Simulation summary

Formula; Symmetry; Method; Remark; Result; experiment
BaIrO3 (barium iridate); C2/c, No. 15; r2SCAN+rVV10; the magnetic order is undecided; "maximum local magnetic moment 0.63 μ_B; μ_0M_s 0.17 T; modulus of the electron spin polarization P(E_F) 74 %; min(E_non-FM) − E_FM 3 meV per magnetic atom"; BaIrO3 (C2/m): net moment = 0.006 μB/atom (a weak ferromagnet's, saturated only at 20 T, at 5 K)
WMn3Pt12; P4/mmm; r2SCAN; -; "plasma frequency ω_p 3.43 eV; RMS Fermi velocity 3.11 ×10⁵ m/s; product of electrical resistivity ρ and carrier mean free path λ 15.0 ×10⁻¹⁶ Ω m²; lowest plasma frequency ω_p 2.56 eV; largest principal value of ω_p 3.79 eV; figure of merit ρλ along the optimal transport axis 12.6 ×10⁻¹⁶ Ω m²"; -
AuAgPtY; F-43m, No. 216; r2SCAN; -; "450 nm reflectance 43 %; 550 nm reflectance 48 %; 633 nm reflectance 75 %; 650 nm reflectance 78 %"; -
VTiLaO6; P3, No. 143; r2SCAN; -; calculated minimum direct band gap 2.99 eV; -